Computed values

| Formula | Symmetry | Case | Theory | Remark | Result | expt. |
|---|---|---|---|---|---|---|
| triclinic C12H33F12N6NaO12Si2 | #2 | - | r2SCAN+rVV10 | - | elastic stiffness C45 2.0 GPa; elastic stiffness C46 -3.1 GPa; elastic stiffness C56 -3.7 GPa | - |
| RbLiSnCl6 | P312 | - | mTASK | - | CBM effective mass 2.96 m_e | - |
| orthorhombic Pt4Sc2SiGe | #38 | - | rVV10 | - | electronic density of states near the Fermi level (within about 0.4 eV) 0.315 states/eV per atom | - |
| monoclinic ZnMg6Sr2 | #12 | - | r²SCAN | - | Sr 4d partial density of states at the Fermi level per eV per Sr atom 0.87; Zn 3d partial density of states at the Fermi level per eV per Zn atom 0.004 | - |
| trigonal PuBr2 | #164 | - | r2SCAN+rVV10 | - | spontaneous magnetization 0.77 T; Fermi-level spin polarization 100 % | - |
| Sr3Zn2As4 | C2/m | - | r2SCAN+rVV10 | - | DOS at the Fermi level 0.10 per eV per atom | - |
| rhombohedral GaIn3Sc3N7 | #160 | +1% (0001) biaxial strain, out-of-plane dimension fixed | PET-OMat-S (machine-learned potential) | - | E_strained − E_unstrained 3.259 meV per atom; mean in-plane stress σ∥ (positive = tensile) 4.295 GPa | - |
| monoclinic C14H10Br2CuN4 | #14 | - | r2SCAN+rVV10 | - | copper electric field gradient (Vzz) -7.54 ×10²¹ V/m²; (Vxx − Vyy)/Vzz at the Cu site 0.13; Cu quadrupolar coupling constant CQ (absolute value) 40.1 MHz; highest nuclear quadrupole resonance frequency of copper 20.1 MHz; bromine electric field gradient (Vzz) 26.1 ×10²¹ V/m²; (Vxx − Vyy)/Vzz at the Br site 0.34 | - |
| trigonal CrGa2Te4 | #164 | - | HSE | - | calculated energy band gap 0.00 eV | - |
| HgS | Pnma | (010) surface | r2SCAN+D4 | - | surface ionisation energy 6.09 eV | HgS (phase not stated): surface ionisation energy 5.9 eV (photoelectric threshold) |
| β-PbO2 | P42/mnm | at 600 K | r²SCAN | - | κph ∥ a 5.3 W/m-K; LTC along the b-axis 5.3 W/m-K; phonon thermal conductivity parallel to c 6.4 W/m-K | - |
| orthorhombic Ti3O3N2 | #36 | - | r²SCAN | - | NN Ti–N separation 1.87 Å; NN Ti–O separation 1.90 Å | - |
| monoclinic Hg3TlSe2 | #12 | - | r2SCAN+rVV10 | - | Tl 6s orbital occupancy per atom 1.9; normalized first moment of the occupied Tl 6s projected density of states about EF -5.20 eV; Tl 6p orbital occupancy per atom 1.0; Hg 5d orbital occupancy per atom 10; normalized first moment of the occupied Hg 5d projected density of states about EF -7.25 eV; Se 4p orbital occupancy per atom 4.8 | - |
| monoclinic Y4PAsBiSb | #10 | - | MACE-MPA-0 (machine-learned potential) | - | bulk modulus K 66 GPa | - |
| IrSbS | Pca21 | - | PET-OMAD-S (machine-learned potential) | - | cell volume per atom 18.3 A^3/atom | volume 18.23 Å³/atom (diffraction) |
| Ba8Pb3Bi4PtO24 | R-3 | - | r2SCAN+rVV10 | the magnetic order is undecided | largest atom-resolved magnetic moment 0.08 μB; spontaneous magnetization 0.01 T; Fermi-level spin polarization magnitude 18 % | - |
| ullmannite-type IrSbSe | - | - | r²SCAN | - | largest linear electro-optic coefficient 0.12 pm/V; maximum electro-optic figure of merit n³r 7.38 pm/V; max. EO figure of merit n³r/εr (εr parallel to the field) 0.36 pm/V; n 3.987 | - |
| cubic Al3Be16Co4 | #215 | - | r²SCAN | - | ρ 3.66 g cm⁻³; decomposition energy (negative if stable) 137 meV per atom; atomisation energy per atom 4.09 eV per atom | - |
| Ag2HgSnSe3S | Cm | - | r2SCAN+SOC | The undoped crystal's own electrons and holes change the coefficient by 10 μV/K or more up to 10¹⁸ per cm³ at 300 K, up to 10¹⁹ at 600 K and up to 10²⁰ at 900 K, and the second set's often at heavier doping and lower temperature too. Those values, of which some even have their sign reversed, hang on the gap, and on giving electrons and holes the same relaxation time. r2SCAN usually makes a gap too narrow. HSE06 gives these bands a gap of 0.57 eV | intrinsic thermopower along the third most conductive direction at 300 K -165 uV/K; intrinsic thermopower along the third most conductive direction at 600 K -96 uV/K; intrinsic thermopower along the third most conductive direction at 900 K -77 uV/K | - |
| Sr2ErPt4Al3 | P-4m2 | - | PET-OMat-S (machine-learned potential) | - | wavenumber of the lowest-lying optical phonon at the Brillouin zone centre (negative if imaginary) 40.95 cm-1 | - |
| hexagonal V2TiTa3N6 | #174 | - | r2SCAN+SOC | - | calculated energy band gap 0.00 eV | - |
| orthorhombic Sr5Sb4 | #64 | - | r2SCAN+rVV10 | - | electron effective mass along c 0.52 m_e; electron effective mass along [010] 0.71 m_e; me* along a 6.9 m_e | - |
| Sr2Ni4InSb3 | P-4m2 | - | r²SCAN | - | unscreened intraband plasma energy 4.27 eV; minimum unscreened plasma energy over polarizations 3.65 eV; first (lowest) plasmon energy 13.87 eV; −ε′/ε″ (633 nm) 0.29; total solar absorptance of an opaque surface 45 %; daylight transmittance of a 10 nm film 45 % | - |
| cubic InAs(100) covered by cubic CuI(100), fit 3 | - | - | r2SCAN+rVV10 with HSE06 band edges | not checked against measurements | hole barrier from CuI into InAs 0.22 eV; electron barrier from InAs into CuI 2.48 eV | - |
| film of cubic LaSn3(110) on skutterudite IrSb3(110) | - | - | r2SCAN+rVV10 | - | minimum distance across the interface d_min 2.79 Å | - |
| monoclinic Pd4Ti2ZrAs4 | #6 | - | r²SCAN | - | cell volume per atom 17.2 A^3/atom | - |
| orthorhombic ZrLi4F8 | #62 | - | r²SCAN | - | formation energy relative to the convex hull 0.0 meV per atom; atomisation energy per atom 5.00 eV per atom; ρ 3.51 g cm⁻³ | - |
| monoclinic BiGdO4(0 1 0) surface | #15 | terminated by 2 O over Gd | r²SCAN | - | surface energy 0.97 J/m2 | - |
| tetragonal Mg2K2AsP | #99 | Al replacing Mg (AlMg) | r2SCAN+rVV10 with HSE06 band edges | - | donor level (+1/0) above Ev 2.24 eV; donor level (+1/0) below Ec 0.03 eV | - |
| orthorhombic Mg5BaSi2 | #71 | - | r²SCAN | - | real dielectric function ε1(633 nm) 12; imaginary part of the dielectric function at 633 nm 24 | - |
| InP (indium phosphide) | - | Co_{i} diffusion, singly positive, unpaired electrons: 2 | r²SCAN | The search reached its limit of time before it had tried every likely hop, so a lower path is likelier than usual | three-dimensional diffusion barrier 0.51 eV | - |
| MgHgSe2 | Pmn21 | - | derived from AMSET without the carriers' screening of phonons (r2SCAN's bands fitted to HSE06's, with spin-orbit coupling), and from the phonons' Boltzmann equation (r2SCAN+rVV10) | - | peak p-type ZT at 600 K with the lattice thermal conductivity scaled from 300 K 0.621 | - |